formula, space group, case, theory, remark, result, experiment
BaPb2S3, Immm, -, r2SCAN+rVV10, -, DOS-weighted average of E − E_VBM over occupied S 3p states -1.89 eV, -
Sr, Fm-3m, -, optB86b-vdW, -, elastic stiffness coefficient c33 15.3 GPa; elastic stiffness coefficient c44 15.5 GPa; elastic stiffness coefficient c66 15.5 GPa, C44 9.9 GPa (from measured phonon spectra)
C16H12I2N4, P21/c, -, r2SCAN+rVV10, -, V_zz at the I nucleus 111 ×10²¹ V/m²; iodine electric field gradient (EFG) asymmetry parameter 0.07; size of the I NMR quadrupolar coupling C_Q 1847 MHz; I NQR frequency ν_NQR (highest line) 554 MHz, -
PtNi₂Fe, P4/mmm, -, r2SCAN, -, magnetic moment 1.33 μB per atom, -
Cu₃GdBa₂O₆, P4/mmm, -, r2SCAN+U, without LO-TO splitting, highest Γ-point phonon frequency 631 cm⁻¹, -
RbPb, I41/acd, -, r2SCAN + spin-orbit coupling, -, valence-band spin splitting 0.00 meV; valence-band linear Rashba/Dresselhaus spin-splitting coefficient 0.00 eV Å; spin-orbit-induced spin splitting in the conduction band 0.00 meV; conduction-band spin-splitting constant α 0.00 eV Å, -
LiCaMnCl5, C2/c, -, r2SCAN+U+rVV10, -, energy separation to the next valence band of the same spin 0.05 eV, -
Ag₂P₂O₇, C2/c, 600 K, r2SCAN, -, cubic force at classical thermal amplitudes (% of harmonic) 20; percent of heat-carrying phonon scattering due to four-phonon processes 42; coherences' conductivity κ_C as a percentage of total lattice thermal conductivity 38, -
cubic La₂Hf₂O₇(110)/rhombohedral Sb₂TeSe₂(0001) interface, -, -, r2SCAN+rVV10, -, work of separation 0.27 J m-2; shortest interfacial contact distance 3.16 Å, -
Ag₂KPSe₄, I4̄2m, -, HSE06, -, density 4.683 g/cm^3; average distance from each atom to its closest neighbor 2.479 Å; a 6.957 Å; lattice parameter c 8.818 Å; mean distance between the Se site and its first-shell neighbors 2.213 Å, -
SnSr₂S₃F₂, Pnma, 300 K, r2SCAN, -, lattice thermal conductivity κ_L 2.1 W/m·K; isotope-pure lattice thermal conductivity (LTC) 2.1 W/m·K; κ_ph with boundary scattering for 100 nm grains 1.6 W/m·K; lattice heat diffusivity 1.2 mm²/s; C_V/V 1.81 MJ/(m³ K); mode-heat-capacity-weighted average anharmonic linewidth as a percentage of frequency 2.4, -
Fm-3m MgO(100) on P-421m BaTe3(001), -, -, r2SCAN+rVV10 with HSE06 band edges, -, valence band offset ΔE_v (positive if lower in the substrate) -0.52 eV; conduction band offset ΔE_c (positive if lower in the substrate) 4.79 eV, -